Simulation summary

Formula, Space group, Case, Theory, Remark, Result, expt.
K₂Pb₂O₃, I2₁3, -, r²SCAN, -, ε∞ (r2SCAN) 4.84, -
BaCa₃Zr₄O₁₂, R3, -, r²SCAN, -, low-frequency dielectric constant 31, -
RhSeCl, P6₃mc, -, r2SCAN+rVV10, -, highest hole effective mass in any crystal direction 2.56 m_0; separation ΔE between the top valence band and the next lower band at the hole band edge 0.34 eV; smallest vertical gap to the next band up among states near the conduction band edge 0.06 eV; minimum VB1–VB2 splitting over states near the VBM 0.00 eV; energy of the lowest opposite-spin conduction state above the conduction band minimum 0.00 eV; energy separation between the VBM and the opposite-spin valence band edge 0.00 eV, -
KFeO2, Pna21, transition: Néel, "r2SCAN linear response, Monte Carlo", -, linear-response Néel temperature TN 994 K, "KFeO2 (Pbca): Néel temperature 1000 K (roughly, by neutron diffraction, on a powder)"
triclinic NbS₃, -, -, r2SCAN+D4, -, atomic volume 19 Å^3/atom, -
I₂O₅, P2₁/c, -, r2SCAN+D4, -, magnetic moment 0.0 μB per atom, -
Rb₂NiTe₂, Immm, -1% uniaxial deformation along [010], PBE0, -, calculated Eg 1.9 eV, -
SrSn₂F₆, Cmcm, -, r2SCAN+rVV10, -, ρ 4.63 g/cm^3; cohesive energy (E_coh) 4.58 eV per atom, -
Sn2GeSi, P-4m2, +2% uniaxial strain along [001], GFN1-xTB (tight binding), -, total energy per atom referenced to zero strain 1.462 meV atom⁻¹; uniaxial stress (tension positive) 0.842 GPa, -
fluorite-type NbH₂, Fm-3m, -, GGA-PBE, -, max. Γ phonon freq. (computed cell) 1334 cm^-1; ν_VRH 0.306; vL (polycrystal) 6.593 km s⁻¹; transverse wave speed cT in a polycrystalline solid 3.487 km s⁻¹; Debye temperature derived from elastic moduli 580.4 K, -
O3-NaScO₂, -, temperature: 300, r²SCAN, -, "maximum directional lattice thermal conductivity at 300 K from the Boltzmann transport equation with r2SCAN 15.41 W/(m K); r2SCAN-BTE orientationally averaged lattice thermal conductivity at 300 K in the isotopically pure limit 12.58 W/(m K); fractional four-phonon contribution to the inverse lifetime of heat-carrying phonons at 300 K from Boltzmann transport theory at the r2SCAN level 9 %; Λ50 at 300 K (phonon BTE, r2SCAN) 15.7 nm", -
Sr3H2Br4, P21/m, no spin, GGA-PBE, -, formation enthalpy -1.6 eV per atom, -
NaTaO2F2, Pnc2, -, r²SCAN, -, magnetic moment 0.0 μB per atom, -
CsKTl₂S₄, I422, -, HSE, -, calculated lowest direct bandgap 2.36 eV, -
cubic SiP₂, -, -, GGA-PBEsol, -, calculated Eg 0.0 eV, SiP2 (phase not stated): band gap 2.0 eV
VNbCB, R3m, -, GGA-PBEsol, -, ρ0λ averaged over transport directions 10.92 10⁻¹⁶ Ω m²; ρ0λ within the basal plane 11.11 10⁻¹⁶ Ω m²; c-axis resistivity–mean free path product 10.55 10⁻¹⁶ Ω m²; ν_VRH 0.245; vL (polycrystal) 8.693 km s⁻¹; transverse wave speed cT in a polycrystalline solid 5.051 km s⁻¹, -
Rb₅Mn₆F₁₇, Immm, -, r2SCAN+U, -, magnetic moment 0.0 μB per atom, -
BaCd₂O₃, Pmmn, -, r²SCAN, -, calculated Eg 0.9 eV, -
ZnGeN₂, C222, -, HSE, -, calculated Eg 2.9 eV, ZnGeN2 (Pna21): band gap 3.3 eV (approximate value)
PbSi₅C₆, P3m1, -, GFN1-xTB (tight binding), without LO-TO splitting, highest optical phonon frequency at Γ 882 cm^-1, -
ZnTe, -, (111) plane strained biaxially by +1%, bond-order (force field), -, total energy per atom referenced to zero strain 1.632 meV atom⁻¹; average in-plane stress (σxx + σyy)/2 (tensile > 0) 0.936 GPa, -
TaMo₃, P4/mmm, -, GGA-PBE, -, atomic volume 16 Å^3/atom, -
half-Heusler TiPdGe, -, at 5 GPa, GW (G0W0@PBE), -, calculated Eg 0.9 eV, -
Li₂CrO₃, Immm, -, "r2SCAN+U, harmonic", -, "minimum Γ-point optical phonon frequency using r2SCAN with a Hubbard U correction (imaginary modes negative) 234 cm^-1; ω_max(Γ) (r2SCAN+U, no LO-TO splitting) 628 cm^-1; min ωph(q) over cell-doubling q (r2SCAN+U, < 0 if imaginary) 100 cm^-1; lowest phonon frequency ω_min in r2SCAN+U (negative if imaginary, otherwise set to 0) 0 cm^-1; maximum phonon frequency ω_max calculated with r²SCAN+U 684 cm^-1; r²SCAN+U mean phonon frequency ⟨ω⟩ 396 cm^-1", -